Simulation summary

r2SCAN+rVV10 run on Ni3P(110) (I-4)/Sr4P2O(110) (I4/mmm) interface finished: shortest interatomic distance across the interface = 2.21 Å, potential step due to the interface dipole = 2.96 eV
r²SCAN run on Mo3N2 in R-3m, rhombohedral finished: particle elongation (Gibbs–Wulff construction) = 1.033, equilibrium morphology flatness = 1, fraction of the Wulff shape covered by the predominant {hkl} family = 22 %, surface energy weighted by Wulff facet area fractions = 2.75 J/m^2, 5 nm particle formation energy = -0.181 eV/atom, equilibrium morphology sphericity = 0.96
r²SCAN run on Cm3Os2O10 in P-1 finished: bare plasma frequency ω_pl = 0.37 eV, root mean square (RMS) electron velocity on the Fermi surface = 1.35 ×10⁵ m/s, interconnect figure of merit ρλ = 541 ×10⁻¹⁶ Ω m², minimum unscreened plasma frequency = 0.09 eV, max. plasma freq. = 0.54 eV, best-axis ρλ = 268 ×10⁻¹⁶ Ω m²
GGA-PBEsol run on Sc2TiN3 in P-3m1, trigonal finished: resistivity ρ at 300 K = 20 μΩ·cm
r²SCAN run on CsNbO3 in P-1, triclinic finished: volume per atom = 19 Å³/atom [measured: CsNbO3 (P21/c): volume = 18.67 Å³/atom (diffraction)]
r²SCAN run on RaSrEuSbO6 in C2/c, monoclinic finished: saturation magnetization = 0.46 T
r²SCAN run on scheelite-type KTcO4 in I41/a finished: shortest Tc–O distance = 1.72 Å, shortest K–O distance = 2.78 Å
r2SCAN+rVV10 run on Ni(111) deposited on TiO2(101) (rutile type) finished: film–substrate separation = 1.65 Å
r²SCAN run on HfZr14Nb in Amm2 finished: volume per atom = 23 Å³/atom
r2SCAN+U run on BiMnWO6 in Cc, monoclinic finished: upper limit of the phonon spectrum = 831 cm^-1, ω_LO,max at Γ = 831 cm^-1, average phonon frequency = 343 cm^-1, Debye characteristic temperature from the first moment of the phonon spectrum = 658 K, largest phonon DOS gap = 73 cm^-1, vibrational zero-point energy = 63.8 meV per atom
r²SCAN run on L12 Fe3Al finished: fractional change in magnetic moment per fractional change in volume = 0.56, modulus of hydrostatic compression = 171 GPa [measured: Fe3Al (Fm-3m): bulk modulus = 136 GPa (298 K, isothermal)]
r²SCAN run on NbSb3O8 in Pc, monoclinic, 300 K finished: a-axis phonon thermal conductivity κ_ph = 2.2 W m-1 K-1, lattice thermal conductivity along [010] = 3.4 W m-1 K-1, κ_ph ∥ c = 2.7 W m-1 K-1
HSE run on (0001) GaSiSe surface in R-3m, rhombohedral, outermost layer Se, subsurface Ga, from the bulk band edges finished: valence band maximum below the vacuum level = 5.3 eV
r²SCAN run on Hf3CoN in Cmcm, orthorhombic finished: Curie temperature (Tc) = 257 K, magnetic ordering temperature in the mean-field approximation = 359 K, Curie–Weiss temperature = 359 K, bandwidth of spin-wave excitations = 376 meV
PET-MAD-S 1.6 (machine-learned potential) run on Hf2V4CN5 in P3m1 finished: min. optical phonon freq. at Γ (imag. as negative) = 89.10 cm^-1
HSE run on TlPdInF6 in C2, monoclinic finished: calculated E_g (direct) = 3.51 eV, calculated band-gap energy (incl. SOC) = 3.44 eV, calculated smallest same-k valence-to-conduction gap with SOC = 3.47 eV
HSE run on Ag2VO(P2O7) in P21/c finished: largest absolute integrated magnetization in any V atomic sphere = 0.75 μ_B, largest absolute integrated magnetization in any O atomic sphere = 0.11 μ_B
r²SCAN run on Pd3Cu2Ag2 in C2/m, monoclinic finished: shear modulus μ = 42.2 GPa, Young's modulus of elasticity = 116 GPa, Poisson's ratio σ = 0.37, density = 10.7 g/cm3, modulus of hydrostatic compression = 150 GPa, universal anisotropy index (5G_V/G_R + K_V/K_R − 6) = 3.0
SevenNet-0 (machine-learned potential) run on Nb6WPd in I4/mmm, tetragonal finished: volume per atom = 18 Å³/atom
r²SCAN run on TaV3C2 in Imma, orthorhombic finished: bare plasma frequency ω_pl = 3.83 eV, root mean square (RMS) electron velocity on the Fermi surface = 3.22 ×10⁵ m/s, interconnect figure of merit ρλ = 11.3 ×10⁻¹⁶ Ω m², minimum unscreened plasma frequency = 3.61 eV, max. plasma freq. = 3.99 eV, best-axis ρλ = 10.6 ×10⁻¹⁶ Ω m²
r2SCAN0 run on Cs2AgBiBr6 in Fm-3m, cubic finished: elastic modulus C33 = 41.2 GPa, elastic modulus C44 = 7.9 GPa, elastic modulus C66 = 7.9 GPa [measured: C44 = 8.56 GPa (single crystal, inelastic X-ray scattering)]
r2SCAN+rVV10 run on K2CaMg5Sn4Sb6O30 in P3, trigonal finished: volume per atom = 12 Å³/atom
r2SCAN+rVV10 run on amorphous Ti50Zr32La18 oxide (remark: a learned potential made the glass; this method failed its lab check; its conductivities tend to be low) finished: κ_AF at 100 K = 0.453 W m-1 K-1, κ_AF at 150 K = 0.653 W m-1 K-1, κ_AF at 200 K = 0.799 W m-1 K-1, κ_AF at 250 K = 0.904 W m-1 K-1, κ_AF at 400 K = 1.07 W m-1 K-1, κ_AF at 500 K = 1.12 W m-1 K-1
optB88-vdW run on HfS3 in P21/m, monoclinic, Al-for-S substitution (site 2 of 3), 1 of 24 replaced finished: calculated gap between the highest occupied and lowest unoccupied levels = 0.000 eV
r²SCAN run on MgAg6Zn in P4/mmm finished: reflectivity (450 nm) = 54 %, reflectivity (550 nm) = 89 %, reflectivity (633 nm) = 94 %, reflectivity (650 nm) = 94 %
r²SCAN run on BaFe2As2 in I4/mmm, tetragonal (remark: may be too low, without LO-TO splitting) finished: upper limit of the phonon spectrum = 266 cm^-1
r²SCAN run on HfVInN in P-3m1, on the lattice of HfTiInN finished: phonon-limited in-plane resistivity ρ_ab at 300 K = 50.98 μΩ·cm, phonon-limited electrical resistivity ρ_c at 300 K = 187.7 μΩ·cm, e-ph coupling constant = 0.628, average distance an electron travels between collisions at 300 K = 3.931 nm
HSE run on CoFeP2O7 in P1, triclinic finished: calculated electronic band gap = 3.7 eV
r2SCAN+rVV10 run on Cs3Y2Br9 in R-3c, rhombohedral finished: Cs RMS displacement per axis at 298 K = 0.185 Å, Y RMS displacement per axis at 298 K = 0.137 Å, Br RMS displacement per axis at 298 K = 0.173 Å
GAM run on HfNiGa2 in Cmcm finished: density of states N(E) averaged over approximately E_F ± 0.2 eV = 0.452 states/eV per atom
r2SCAN+U run on Mn3Sn(PO4)6 in P1, triclinic finished: DOS effective mass m_d* of the conduction band = 11 m₀, 300 K effective density of conduction-band states N_C = 9e+20 cm^-3, splitting between the lowest CB and the next like-spin CB = 0.01 eV, hole effective mass = 30 m₀, DOS effective mass m*_DOS (holes) = 14 m₀, effective DOS N_v (T = 300 K) = 1.3e+21 cm^-3
r2SCAN+U shifted to the HSE06 gap run on CaFe2(PO4)2 in C2/c, monoclinic finished: long-wavelength index of refraction = 1.71, electronic dielectric constant = 2.91, refractive index at 589 nm = 1.73, birefringence in the long-wavelength limit = 0.014, refractive-index anisotropy at 589 nm = 0.015, Abbe's number = 51